Computed values

tetragonal Ga<sub>2</sub>AsP(112) [zincblende (110)]/tetragonal InGaP<sub>2</sub>(112) [zincblende (110)] interface, fit 2
functional: r2SCAN+rVV10 with HSE06 band edges
remark: not checked against measurements
valence-band offset (Ga<sub>2</sub>AsP minus InGaP<sub>2</sub>): 0.20 eV
conduction-band offset (Ga<sub>2</sub>AsP minus InGaP<sub>2</sub>): 0.18 eV

Ba3CeZrS6 (R-3c)
functional: r2SCAN+rVV10 shifted to the HSE06 gap
ordinary refractive index at 589 nm: 2.32
refractive index n in the crystallographic c direction at λ = 589 nm: 1.54

CsLiHgS<sub>2</sub> (Cmme), Li-on-Hg antisite defect (Li<sub>Hg</sub>), growth conditions giving the lowest defect formation energy
functional: r2SCAN+rVV10 with HSE06 band edges
midgap formation energy: 0.73 eV

BaLaMg2 (P4/mmm)
functional: MACE-MPA-0 (machine-learned potential)
stiffness matrix element C44: 21.95 GPa
Hill-averaged Poisson ratio: 0.261
longitudinal sound velocity v<sub>l</sub> (polycrystalline): 3.404 km/s
shear sound speed (polycrystalline): 1.935 km/s
Debye temperature from elastic wave velocities: 195.6 K

tetragonal RbCrF<sub>3</sub> perovskite
functional: r2SCAN+U
energy above the hull (EAH): 34 meV/atom
density: 4.21 g/cc

Ca<sub>2</sub>PtPdSn<sub>4</sub> (Amm2), Ag-for-Pd substitution (Ag<sub>Pd</sub>), 1 of 4 replaced
functional: HSE12s
near-Fermi-level density of states (DOS, window half-width ≈ 0.4 eV): 0.284 states/eV per atom

SiH on SnSe2
functional: HSE06 with r2SCAN's spin-orbit shift
remark: unreliable, as it has next to no gap
theoretical bandgap of SnSe<sub>2</sub>: 1.45 eV
theoretical bandgap of SiH: 2.91 eV

KEuPO<sub>4</sub> (Pnma)
functional: r²SCAN
EFG V<sub>zz</sub> (K): 1.20 ×10²¹ V/m²
(V<sub>xx</sub> − V<sub>yy</sub>)/V<sub>zz</sub> at the K site: 0.06
magnitude of e²qQ/h at the K site: 1.75 MHz
K NQR frequency ν<sub>NQR</sub> (highest line): 0.874 MHz
EFG V<sub>zz</sub> (Eu): -10.8 ×10²¹ V/m²
(V<sub>xx</sub> − V<sub>yy</sub>)/V<sub>zz</sub> at the Eu site: 0.87

CaFeGe2O6 (C2/c)
functional: r²SCAN
spin polarization near the Fermi level: -94.58 %
highest spin magnetic moment among all atomic sites: 3.680 μB
experiment: ordered moment 4.4 μB (for Fe, 4 K, neutron powder diffraction)

YSc<sub>5</sub>N<sub>6</sub> (C2/m)
functional: HSE06 + SOC
Seebeck coefficient at zero doping and T = 600 K: -268 μV K⁻¹
Seebeck coefficient at zero doping and T = 900 K: -183 μV K⁻¹

ordered Mg<sub>2.75</sub>Zn<sub>2.25</sub>Ag (Cmmm)
functional: r²SCAN
orbital-resolved DOS at E<sub>F</sub> for Ag 4d (eV⁻¹ per Ag atom): 0.024
orbital-resolved DOS at E<sub>F</sub> for Zn 3d (eV⁻¹ per Zn atom): 0.004

rhombohedral graphite (C), at T = 300 K
functional: r2SCAN+rVV10
median MFP of heat-carrying phonons: 250 nm
median speed of heat-carrying phonons: 12 km/s
median relaxation time of heat-carrying phonons: 9.8 ps

Ca<sub>3</sub>DyAs<sub>3</sub> (Cc)
functional: HSE
remark: 4f levels left out
theoretical VBM–CBM gap: 1.43 eV

rhombohedral Bi (R-3m), electrons as charge carriers
functional: HSE06 + SOC
S at carrier concentration 1e+18 cm⁻³ and T = 900 K: -25 μV K⁻¹
S at carrier concentration 1e+19 cm⁻³ and T = 900 K: -37 μV K⁻¹
S at carrier concentration 1e+20 cm⁻³ and T = 900 K: -103 μV K⁻¹
S at carrier concentration 1e+21 cm⁻³ and T = 900 K: -120 μV K⁻¹

HfTiI6 (C2/m)
functional: r2SCAN+U+rVV10
electron effective mass: 1.30 m0

ordered Ta<sub>0.5</sub>Nb<sub>1.5</sub>CoSi<sub>2</sub> (C2)
functional: PET-OMat-S (machine-learned potential)
mean atomic volume: 14.3 Å³/atom

ordered W<sub>0.25</sub>Mo<sub>0.75</sub>Se<sub>0.5</sub>S<sub>1.5</sub> (P-6m2)
functional: r2SCAN+rVV10
formation energy: -0.89 eV/atom

Tm<sub>4</sub>Zr<sub>3</sub>O<sub>12</sub> (P-1)
functional: HSE
remark: 4f levels left out
theoretical VBM–CBM gap: 5.85 eV

NaAlAsH (P6<sub>3</sub>mc), at 3 GPa
functional: PBE0
theoretical minimum direct energy gap: 4.258 eV

ordered Sr<sub>0.5</sub>Ca<sub>0.5</sub>NbO<sub>3</sub> (100) surface (I-42m), film thickness 11.2 Å
functional: vdW-DF-C09
E<sub>vac</sub> − E<sub>F</sub>: 2.55 eV

La<sub>2</sub>PdPt (P2<sub>1</sub>/m)
functional: r²SCAN
remark: metallic, and in good metals electrons carry most of the heat
Pugh's ductility index (B/G): 3.93
longitudinal sound velocity: 3.35 km/s
v<sub>t</sub>: 1.46 km/s
v<sub>m</sub>: 1.65 km/s
characteristic Debye temperature Θ: 167 K
minimal lattice thermal conductivity (k<sub>min</sub>): 0.40 W m-1 K-1

Cu2IrO5 (C2/c)
functional: HSE
conduction-band effective mass along the lightest axis: 1.3 m0
largest eigenvalue of the electron effective-mass tensor: 2.9 m0
density-of-states mass of conduction electrons: 1.8 m0
300 K effective density of conduction-band states N<sub>C</sub>: 5.9e+19 cm⁻³
effective hole mass: 1.9 m0
smallest principal hole effective mass: 1.4 m0

Ba<sub>2</sub>GeSe<sub>4</sub> (P2<sub>1</sub>/m)
functional: r²SCAN
temperature coefficient of the band gap at 300 K: -0.66 meV/K
zero-point renormalization of the band gap: -152 meV
vibrational correction to the energy gap at 300 K including zero-point motion: -328 meV
change in band gap from 0 to 300 K: -176 meV
average electronic dielectric constant: 5.50

YPt<sub>2</sub>B<sub>2</sub>C (I4/mmm)
functional: r²SCAN
yttrium phonon band centre: 118 1/cm
platinum phonon band centre: 129 1/cm
boron phonon band centre: 518 1/cm
carbon phonon band centre: 585 1/cm